{"formula": "potassium lithium beryllium fluoride K3Li3Be5F16", "sg": "P-1", "xc": "r²SCAN+rVV10", "computed band gap [eV]": 7.35}
{"formula": "F1 Lu1 Se1", "sg": "P63/mmc", "xc": "DD-r²SCANH with spin-orbit coupling", "E_g^dir − E_g (DD-r2SCANH) [eV]": 1.04}
{"formula": "CrB-type calcium monosilicide", "sg": "Cmcm", "case": "-0.8% biaxial strain in the (001) plane", "lab value": "unstrained CaSi (Cmcm): volume 24.22 Å³/atom (diffraction)", "xc": "PBE+D3", "volume [Å^3/atom]": 22.9}
{"formula": "mercury cadmium zinc telluride HgCdZnTe3", "sg": "P3m1", "xc": "GLLB-SC", "harmonic mean of the directional hole effective masses [mₑ]": 0.077}
{"formula": "PbPt2I6", "sg": "C2/m", "xc": "r2SCAN", "ion-clamped dielectric constant (r²SCAN)": 5.83}
{"formula": "Na3Ir4Pd2B6", "sg": "C222", "xc": "r2SCAN", "D_calc [g/cc]": 8.73, "energy relative to the most stable decomposition products [meV per atom]": 6, "energy of cohesion [eV/atom]": 5.49, "DOS at E_F [per eV per atom]": 0.22}
{"formula": "Al1 Ga2 P2 Sb1", "sg": "Cm", "xc": "PET-OMat-S+D3(BJ) (machine-learned potential)", "lowest Γ-point phonon frequency excluding acoustic modes (imaginary reported as negative) [1/cm]": 69.82}
{"formula": "InSc3N4", "sg": "Pmm2", "xc": "PBEsol", "computed minimum direct energy gap [eV]": 1.420}
{"formula": "Nb2MoCN2", "sg": "P-6m2", "xc": "PBEsol", "C33 [GPa]": 754.9, "C44 [GPa]": 201.5, "direction-averaged Drude plasma frequency [eV]": 2.952, "in-plane Drude plasma frequency [eV]": 3.497, "ω_p ∥ c [eV]": 1.302, "direction-averaged ρλ [10⁻¹⁶ Ω m²]": 19.80}
{"formula": "NaVN2", "sg": "P4/nmm", "xc": "r²SCAN+rVV10", "K_0 [GPa]": 105}
{"formula": "cubic boron arsenide", "case": "-2.4% biaxial strain in the (111) plane", "lab value": "unstrained BAs (F-43m): band gap 1.8 eV (approximate value)", "xc": "GW (G₀W₀@PBEsol)", "computed band gap [eV]": 1.57}
{"formula": "Cl1 P3 Zn2", "sg": "C2/c", "xc": "r²SCAN+rVV10", "volume [Å^3/atom]": 19.0}